Computed values

| formula | symmetry | system | functional | remark | result | expt. |
|---|---|---|---|---|---|---|
| P63/mmc C(0001) on P63/mmc MoTe2(0001) | - | - | r2SCAN+rVV10 with HSE06 band edges | this method failed a lab check: a barrier's change between two metals on one substrate | n-type Schottky barrier 0.63 eV; p-type Schottky barrier 0.58 eV | - |
| Au3K3Sb2 | R-3m | oxygen dopant on an antimony site | r2SCAN+rVV10 with HSE06 band edges | - | ZPL (h⁺ capture at q = 0) 0.97 eV; structural relaxation energy after a defect of charge 0 captures a hole 0.46 eV; PL band maximum ħω_max for radiative capture of a VBM hole in charge state 0 0.51 eV; spectral width of the emission at T = 300 K (h⁺ capture, initial q = 0) 0.36 eV | - |
| Mg7Si2O8(OH)6 | P63 | - | DFT-r2SCAN | - | volume per atom 9 Å³/atom | volume 8.81 Å³/atom (diffraction) |
| hafnium metal | P6_3/mmc | - | DFT-r2SCAN | - | partial DOS of Hf 5d states at E_F per eV and Hf atom 0.94 | - |
| Zn0.8125Mg0.1875S0.3125Se0.6875/In0.3125Ga0.6875P0.9375Sb0.0625 heterojunction, coherently strained to (110)-oriented Ge | - | - | HSE06+SOC | - | barrier height for holes going from Zn0.8125Mg0.1875S0.3125Se0.6875 to In0.3125Ga0.6875P0.9375Sb0.0625 -0.932 eV; calculated E_g(Zn0.8125Mg0.1875S0.3125Se0.6875) 2.642 eV; calculated E_g(In0.3125Ga0.6875P0.9375Sb0.0625) 1.738 eV | - |
| La2BaSe4 | I-42d | - | r2SCAN+rVV10 | - | mean phonon frequency ⟨ω⟩ for Ba atoms 102 cm⁻¹; mean phonon frequency ⟨ω⟩ for La atoms 101 cm⁻¹; mean phonon frequency ⟨ω⟩ for Se atoms 128 cm⁻¹ | - |
| ZnTiZrN | Cmcm | - | DFT-r2SCAN | - | partial DOS of Zr 4d states at E_F per eV and Zr atom 0.94; partial DOS of Ti 3d states at E_F per eV and Ti atom 0.77; partial DOS of Zn 3d states at E_F per eV and Zn atom 0.023; partial DOS of N 2p states at E_F per eV and N atom 0.055 | - |
| BeCd2ZnTe4 | R3m | - | DFT-HSE06 | - | calculated energy band gap 1.9 eV | - |